With DFT-r2SCAN, we obtain for BaYNiS3 (Cmcm) a C11 of 121 GPa, a C12 of 38.4 GPa, a C13 of 25.8 GPa, a C22 of 80.0 GPa, a C23 of 39.8 GPa and a C33 of 118 GPa. With DFT-PBEsol, we obtain for Ta$_4$CSb$_2$P (P$\bar{3}$m1) an elastic stiffness coefficient c$_{33}$ of 258.5 GPa, an elastic stiffness coefficient c$_{44}$ of 104.3 GPa, a ν$_{VRH}$ of 0.309, a polycrystalline longitudinal elastic wave velocity v$_l$ of 4.678 km/s, a speed of sound (shear waves, polycrystal) of 2.458 km/s and a θ$_D$^el of 318.9 K. Calculations on the In$_3$SeS$_3$ (211) surface (I$\bar{4}$3m) (top layer 2 S, then In$_3$SeS$_3$) with DFT-r2SCAN yield an electron work function of 4.75 eV. With DFT-r2SCAN, we obtain for Ta3C2As (P63/mmc) a small-sphere absorption in water over the 400–700 nm range of 13 μm²/μm³ and a small-sphere absorption in water over the 700–1350 nm range of 3.7 μm²/μm³. With DFT-r2SCAN, we obtain for BaMo$_3$Se$_3$ (P6$_3$/m) a Ba-projected ⟨ω$_{ph}$⟩ of 74 1/cm, a Mo-projected ⟨ω$_{ph}$⟩ of 210 1/cm and a Se-projected ⟨ω$_{ph}$⟩ of 141 1/cm. With DFT-r2SCAN, we obtain for Eu$_8$In$_3$ (P$\bar{1}$) a ΔH$_f$ of -0.40 eV/atom. Calculations on PdInSb (P3m1) with DFT-PBEsol (remark: without LO-TO splitting) yield a highest phonon wavenumber at q = 0 (without LO–TO splitting) of 169 1/cm. With DFT-r2SCAN, we obtain for Y$_2$CrCoSi$_2$C (Cm) a m(Cr) of 1.24 Bohr magnetons, a m(Co) of -0.43 Bohr magnetons and a m(C) of -0.11 Bohr magnetons. Experimentally, YInO3 (P63cm) has a volume of 13.86 Å³/atom (diffraction). Calculations on orthorhombic yttrium indate with DFT-r2SCAN yield an average volume per atom of 12.9 Å³ per atom. Calculations on C$_{12}$H$_{15}$ClN$_4$O$_3$ (P$\bar{1}$) with r2SCAN+rVV10 yield an electron effective mass at 19° from the normal to the bc plane of 6.6 m_e and an effective mass m$_n$* for electrons 8° away from [1$\bar{1}$1] of 10 m_e. With r2SCAN+rVV10, we obtain for C$_{14}$H$_{10}$CuN$_2$O$_{11}$Sr (P$\bar{1}$) a closest O–H contact distance of 0.97 Å, a closest C–H contact distance of 1.08 Å, a closest C–O contact distance of 1.23 Å, a closest C–N contact distance of 1.33 Å, a nearest-neighbour spacing d(C–C) of 1.38 Å and a closest Cu–N contact distance of 1.89 Å. Calculations on Y$_6$In$_2$O (Fm$\bar{3}$m) with DFT-r2SCAN yield an imaginary part of the interband dielectric function at 3 eV of 7.2 and an imaginary part of the interband dielectric function at 5 eV of 9.9. Calculations on Cd2Zn3O5 (Cm) (+1.2% uniaxial strain along [100]) with DFT-HSE06 (remark: without LO-TO splitting) yield a highest phonon wavenumber at q = 0 (without LO–TO splitting) of 545 1/cm. With r2SCAN with HSE06 band edges, we obtain for sulfur incorporated on the oxygen sublattice (S$_\text{O}$) in tetragonal yttrium(III) phosphate (remark: further charges may be stable) a (2+/0) CTL above the VBM of 1.53 eV, a (2+/0) CTL below the CBM of 6.29 eV, a (0/2−) CTL above the VBM of 6.21 eV and a (0/2−) CTL below the CBM of 1.61 eV. Calculations on Rb$_3$LiHg$_2$F$_9$ (P$\bar{3}$m1) with DFT-r2SCAN yield a density of states at the Fermi energy including spin-orbit interaction of 0.16 per eV per atom. With DFT-r2SCAN, we obtain for Sr2Zn3Ga5 (Ibam) an electronic density of states at the Fermi level N(E$_F$) of 0.30 per eV per atom.